DFT results

* AgZnPS4 in Pna21: r²SCAN theoretical VBM–CBM gap 2.6 eV [measured: band gap 2.76 eV (powder, optical gap)]
* BiInTa2O8 in P-1, conduction electrons: r²SCAN with spin–orbit coupling S (900 K, doping 1e+18 cm⁻³) -776 uV/K, S (900 K, doping 1e+19 cm⁻³) -578 uV/K, S (900 K, doping 1e+20 cm⁻³) -379 uV/K, S (900 K, doping 1e+21 cm⁻³) -180 uV/K
* CrV3O10 in P-4m2: r²SCAN+U+rVV10 orbital-resolved DOS at E_F for Cr 3d (eV⁻¹ per Cr atom) 1.08, orbital-resolved DOS at E_F for V 3d (eV⁻¹ per V atom) 0.29, orbital-resolved DOS at E_F for O 2p (eV⁻¹ per O atom) 0.095
* CdHg4S2Se3 in Imm2, neutral Cd antisite on the Hg site (Cd_{Hg}) (site 2 of 4), 30-atom cell: HSE theoretical widest DOS gap near the Fermi level E_F 0.397 eV, theoretical occupied-unoccupied gap 0.397 eV
* Nb2Ir2InSb in I-42d: r²SCAN Pugh ratio (K/G) 2.47, speed of longitudinal sound waves 5.02 km/s, shear-wave speed c_s 2.58 km/s, Debye-averaged speed of sound 2.89 km/s, Debye temperature θ_D 317 K, theoretical minimum κ_L 0.77 W m⁻¹ K⁻¹
* Ta2W2Ir in I4/mmm: PET-OMat-S (machine-learned potential) Hill-averaged shear modulus G_H 74.25 GPa, Hill-averaged Young's modulus 203.3 GPa, c11 325.7 GPa, c12 250.9 GPa, c13 205.1 GPa, c33 356.8 GPa
* Ag5PTe2S4 in Amm2: r²SCAN real part of the dielectric constant at a wavelength of 633 nm 7.9, imaginary relative permittivity (2nk) at 633 nm 7.3
* CaYAuTe2Se in Cmcm: r²SCAN+rVV10 theoretical minimum direct band gap with spin-orbit coupling 0.80 eV